We ran r2SCAN with HSE06 band edges on a Li_Zn center in ZnBe2S3 in Fdd2, no. 43 (remark: further charges may be stable) and found that its transition level above valence band (0/-1) is 0.57 eV and its transition level below conduction band (0/-1) is 3.54 eV. We ran r2SCAN meta-GGA on YbBe2H6 in P-1 and found that its permittivity at 633 nm (ε1) is 3.4 and its permittivity at 633 nm (ε2) is 1.8. When the (1-12) surface of Zr6CuO in P-1 (ending in Zr over Zr4CuO) is calculated with r2SCAN meta-GGA, the work function is 3.59 eV. When ordered In0.5Ga0.5O in R-3m, no. 166 is calculated with r2SCAN + spin-orbit coupling (remark: The undoped crystal's own electrons and holes change the coefficient by 10 μV/K or more up to 10¹⁹ per cm³ at 300 K, up to 10²⁰ at 600 K and up to 10²⁰ at 900 K, and the second set's often at heavier doping and lower temperature too. Those values hang on the overlap, and on giving electrons and holes the same relaxation time. r2SCAN can close a real gap. HSE06 gives these bands a gap of 0.05 eV), the undoped conductivity over relaxation time (300 K) is 16 ×10¹⁸ per Ω m s, the undoped conductivity over relaxation time (600 K) is 22 ×10¹⁸ per Ω m s and the undoped conductivity over relaxation time (900 K) is 29 ×10¹⁸ per Ω m s. When a F_O center in rutile tin dioxide is calculated with HSE06 hybrid DFT (remark: further charges may be stable), the transition level above valence band (+1/0) is 2.82 eV and the transition level below conduction band (+1/0) is 0.03 eV. When GaBiSe2 in R-3m, no. 166 (in the GaBiTe2 lattice) is calculated with WC (remark: doubtful: the gap is so narrow that the bands may be crossed or inverted), the computed band gap is 0.04 eV. We ran r2SCAN + spin-orbit coupling on mobile holes (h⁺) in cubic neodymium aluminate and found that its Seebeck coefficient at 600 K (doping 1e+18 per cm³) is 741 μV/K, its Seebeck coefficient at 600 K (doping 1e+19 per cm³) is 543 μV/K, its Seebeck coefficient at 600 K (doping 1e+20 per cm³) is 347 μV/K and its Seebeck coefficient at 600 K (doping 1e+21 per cm³) is 169 μV/K. We ran r2SCAN+rVV10 on Cs3LaBi2Te6 in C2/m, no. 12 and found that its quadrupole coupling size (Bi) is 36.3 MHz and its highest NQR line (Bi) is 6.05 MHz. We ran DFT (PBEsol) on gadolinium niobate in C2/c, no. 15 (biaxially strained by +3% in the (001) plane, cell otherwise fixed) and found that its net moment is 1.17 μB/atom. We ran r2SCAN+rVV10 with HSE06 band edges on RbSb2Po4 in P-1 and found that its p type limit above valence band is -0.01 eV. When CsPb2F7 in Cmmm, no. 65 is calculated with r2SCAN meta-GGA, the nearest neighbours (Pb–F) is 2.24 Å and the nearest neighbours (Cs–F) is 3.14 Å. We ran r2SCAN meta-GGA on LiErS2 in R-3m, no. 166 and found that its field gradient Vzz (Li) is 0.02 ×10²¹ V/m², its field gradient's asymmetry (Li) is 0.00, its quadrupole coupling size (Li) is 0.019 MHz, its highest NQR line (Li) is 0.010 MHz, its field gradient Vzz (S) is -0.27 ×10²¹ V/m² and its field gradient's asymmetry (S) is 0.00. We ran DFT (PBEsol) on Hf10PbSi in C2/m, no. 12 and found that its energy of formation is -0.11 eV/atom. We ran r2SCAN+rVV10 on PbSn3S4 in Pm, no. 6 and found that its energy above hull is 17 meV/atom, its cohesive energy is 3.77 eV/atom, its density is 5.85 g/cm³ and its formation energy with spin-orbit coupling is -0.508 eV/atom. We ran HSE06 hybrid DFT on a Hf_Zr center in amorphous O0.6667Zr0.1667Si0.1667 (remark: this method missed its lab check; a learned potential made the glass) and found that its standard deviation over sites of the vertical level above valence band (charge +1 to 0) is 0.25 eV. We ran r2SCAN meta-GGA on the Ni3Ga3Al (01-15) surface in R3m, no. 160 and found that its adsorption energy of whole H2 in r2SCAN is -0.25 eV. When K6Te2Se in Immm, no. 71 is calculated with r2SCAN+rVV10, the nearest neighbours (K–Se) is 3.33 Å and the nearest neighbours (K–Te) is 3.48 Å. We ran DFT-LDA on rock-salt nickel oxide and found that its static permittivity is 46.9. In experiments on NiO (Fm-3m), the static permittivity is 11.9 (single crystal, 298 K, dielectric measurement). We ran r2SCAN meta-GGA on LaAgAu in Pmma, no. 51 and found that its colour CIELAB (L*) is 79, its colour CIELAB (a*) is 2, its colour CIELAB (b*) is 7 and its colour CIELAB (C*) is 7. We ran r2SCAN with HSE06 band edges on a Si_Ga center in luzonite-type Ga0.75Al0.25As (in the growth regime where the defect forms most readily) and found that its formation energy with Fermi level in mid gap is 0.40 eV. We ran r2SCAN with HSE06 band edges on a V_O center in CaAlO(BO3) in Ccc2, no. 37 (on the 8d position, fractional coordinates 0.15, 0.37, 0.73) (remark: further charges may be stable; From another starting structure this defect rearranged the whole cell, so a lower form exists, its energies are upper limits, and its levels may be wrong) and found that its transition level above valence band (+2/0) is 3.56 eV and its transition level below conduction band (+2/0) is 3.02 eV. We ran r2SCAN meta-GGA on MnCoB in Pnma, no. 62 (remark: metallic, and in good metals electrons carry most of the heat) and found that its bulk over shear modulus is 1.55, its longitudinal sound speed is 7.19 km/s, its transverse sound speed is 4.23 km/s, its mean sound speed is 4.69 km/s, its Debye temperature is 658 K and its minimum lattice thermal conductivity is 1.9 W/(m K). When ordered CeCd0.5Zn0.5AsO in P-4m2, no. 115 is calculated with r2SCAN shifted to the HSE06 gap, the refractive index at 589 nm (across c) is 3.47 and the refractive index at 589 nm (along c) is 3.44. We ran DFT-LDA on UFe2Si2 in I4/mmm, no. 139 and found that its density of states within about 0.2 eV of the Fermi level is 0.892 states/eV per atom and its largest spin moment on one atom is 0.000 μB. We ran r2SCAN meta-GGA on SrMg2CrH8 in P-3m1 and found that its computed whole band gap of the insulating spin is 3.03 eV. When the (010) surface of Li2MgSnSe4 in Pmn21 is calculated with r2SCAN+rVV10, the surface ionization energy is 6.06 eV. We ran MACE-MPA-0 (machine-learned potential) on LaPtAsO in P4/nmm, no. 129 and found that its elastic constant C44 is 33.16 GPa, its Poisson's ratio (Hill average) is 0.345, its longitudinal speed of sound in a polycrystal is 3.621 km/s, its transverse speed of sound in a polycrystal is 1.764 km/s and its elastic Debye temperature is 224.3 K. When HfRhAs in Pnma, no. 62 is calculated with r2SCAN meta-GGA, the energy of formation is -1.06 eV/atom. When rubidium dibromoiodide in R-3m, no. 166 is calculated with r2SCAN meta-GGA, the lowest optical phonon at the zone centre (negative if imaginary) is 34.11 cm⁻¹, the mean electronic relative permittivity is 3.547, the long-wavelength refractive index (mean over directions) is 1.883 and the birefringence (extraordinary less ordinary index) is 0.618. When monazite-type lanthanum arsenate in P2_1/c, no. 14 is calculated with r2SCAN meta-GGA, the r2SCAN gap without the coupling is 5.14 eV. We ran PET-OMAD-S+D3(BJ) (machine-learned potential) on In3GaAl2P6 in P-4m2, no. 115 and found that its energy of formation is -0.30 eV/atom. When bismuth oxyfluoride in R-3m, no. 166 (under 9 GPa pressure) is calculated with HSE06 hybrid DFT, the computed smallest direct gap is 4.476 eV. In experiments on BiOF (P4/nmm) at ambient pressure, the band gap is 3.4 eV.